Mg2Te2O7 in Cm, #8, Cl_O, Wyckoff position 4b at (0.39, 0.19, 0.68) / DFT-HSE06 / E(-1/+1) - E_VBM 2.35 eV / E_CBM - E(-1/+1) 2.14 eV
Na3Tl3CdCl8 in R-3m / r2SCAN with spin–orbit coupling / SOC-induced valence-band spin splitting 0.00 meV / k-linear spin-splitting coefficient of the valence band 0.00 eV Å / CB spin splitting 0.00 meV / SOC-induced spin-splitting parameter α (conduction band) 0.00 eV Å
silver aluminum telluride AgAlTe2 in P-4m2, #115 / mBEEF / calculated minimum direct band gap 1.102 eV [measured: AgAlTe2 (I-42d): band gap 2.3 eV]
Rh-Cu-Al compound Rh2CuAl in P4/mmm, #123 / DFT-r2SCAN / wavenumber of the lowest-lying optical phonon at the Brillouin zone centre (negative if imaginary) 99.94 cm⁻¹
YMnScAlO6 in P31m, #157 / DFT-r2SCAN (remark: the magnetic order is undecided) / magnetic moment 0.1 μB/atom
chromium iron arsenide CrFe3As4 in Pm, #6 / DFT-r2SCAN / formation energy per atom -0.1 eV atom⁻¹
Sc-Ti-Co compound ScTi2Co3 in P4/mmm, #123 / PBEsol+DMFT / largest local d moment surviving at long times in the paramagnet 0.318 Bohr magnetons / max. d-shell μ_inst 1.617 Bohr magnetons / ratio of the quasiparticle effective mass to the band mass 1.442
copper antimonide Cu4Sb in I4/m, #87 / DFT-r2SCAN / unscreened Drude plasma frequency ħω_p 6.95 eV / unscreened plasma energy (minimum over polarisation directions) 6.65 eV / ħω of the lowest plasmon 15.99 eV / −ε′/ε″ (633 nm) 0.55 / total solar absorptance of an opaque surface 30 % / T_lum (film thickness 10 nm) 23 %